First-principles data

Task: estimate the Meep, on r2SCAN result for Nd3Rh7Sb4 (space group C2/m).
Answer: wire-grid extinction ratio at 365 nm 25.7 dB and wire-grid transmittance at 365 nm 65 %

Q: What does r²SCAN give for V$_{\mathrm{Zr}}^{×}$ in GaTi$_3$Zr$_3$Sb$_2$ (space group P$\bar{6}$2m) (cell size N$_{atoms}$ = 27)?
A: The mean outward shift of the defect site's first shell of neighbours is -0.024 Å and the largest shift of a host atom is 0.088 Å.

Task: estimate the r2SCAN+U result for MnLuO$_3$ (space group Pnma).
Answer: shear modulus 77 GPa and Young's modulus 203 GPa

Task: estimate the r²SCAN result for RuMn$_3$Y$_2$Ge$_4$ (space group P$\bar{4}$m2).
Answer: log moment slope with log volume 0.72 and hydrostatic bulk modulus 104 GPa

Q: What does r²SCAN give for SiO$_2$ (space group I$\bar{4}$2d)?
A: The electrons per atom (filled shells, Si 3p) is 0.9, the band centre from the valence band top (filled shells, Si 3p) is -4.40 eV, the electrons per atom (filled shells, O 2p) is 5.2 and the band centre from the valence band top (filled shells, O 2p) is -2.51 eV.

Task: estimate the LC-ωPBE result for chalcopyrite CuAlS2 (space group I-42d).
Answer: calculated band gap 7.97 eV
Experiment gives it a band gap of 3.49 eV (300 K, optical).

Task: estimate the r²SCAN result for BeGeAsP (space group I2$_1$2$_1$2$_1$).
Answer: bulk over shear modulus 1.30, longitudinal sound speed 6.36 km/s, transverse sound speed 3.92 km/s, mean sound speed 4.32 km/s, Debye temperature 486 K and minimum lattice thermal conductivity 1.1 W/(m K)

Q: What does HSE06 with spin–orbit coupling give for mobile electrons in VLiCs$_2$O$_4$ (space group Cmc2$_1$) (remark: The electrons are so heavy that they may hop rather than move in bands, which the calculation assumes)?
A: The Seebeck coefficient at 600 K (doping 1e+18 per cm³) is -784 μV/K, the Seebeck coefficient at 600 K (doping 1e+19 per cm³) is -586 μV/K, the Seebeck coefficient at 600 K (doping 1e+20 per cm³) is -388 μV/K and the Seebeck coefficient at 600 K (doping 1e+21 per cm³) is -190 μV/K.